## Y2Re3Si5 (Sc2Fe3Si5 type, P4/mnc, 40 atoms per cell)
Lab-measured results
volume of the conventional unit cell: 655 Å³

## CsICl2 (R-3m, hexagonal axes, 12 atoms per cell, diffraction)
Lab-measured results
volume of the conventional unit cell: 423.2 Å³

## Cr2Al (C11b, I4/mmm, 6 atoms per cell)
Lab-measured results
volume of the conventional unit cell: 78.06 Å³

## FeH7SO8 (P-1, 68 atoms per cell, diffraction)
Lab-measured results
volume of the conventional unit cell: 693 Å³

## AgLa3SiSe7 (hexagonal, P63, 24 atoms per cell)
Lab-measured results
volume of the conventional unit cell: 614.5 Å³

## LaIr4B4 (NdCo4B4 type, P42/n, 18 atoms per cell, X-ray diffraction)
Lab-measured results
volume of the conventional unit cell: 233.9 Å³

## Er2FeGa8 (Ho2CoGa8 type, P4/mmm, Z = 1)
Lab-measured results
volume of the conventional unit cell: 196.9 Å³

## Fe3C (Pnma, 16 atoms per cell, polycrystal, X-ray diffraction)
Lab-measured results
volume of the conventional unit cell: 155.2 Å³

## CsCoF4 (I-4c2, 120 atoms per cell, diffraction)
Lab-measured results
volume of the conventional unit cell: 2003 Å³

## PrMnO3 (Pnma, Z = 4, diffraction)
Lab-measured results
volume of the conventional unit cell: 240.3 Å³

## C2H7B7P2ICl (P21/c, Z = 4, 150 K, diffraction)
Lab-measured results
volume of the conventional unit cell: 1071 Å³

## HoSF (P4/nmm, Z = 2, diffraction)
Lab-measured results
volume of the conventional unit cell: 96.65 Å³

## Dy2PdGe6 (Cmce, 72 atoms per cell, polycrystal, powder X-ray diffraction)
Lab-measured results
volume of the conventional unit cell: 1399 Å³

## GdRu4B4 (LuRu4B4 type, I41/acd, Z = 8)
Lab-measured results
volume of the conventional unit cell: 837.5 Å³

## LaCoGe3 (I4mm, Z = 2, diffraction)
Lab-measured results
volume of the conventional unit cell: 186.7 Å³

## CoHf2 (Fe3W3 type, Fd-3m, Z = 32)
Lab-measured results
volume of the conventional unit cell: 1757 Å³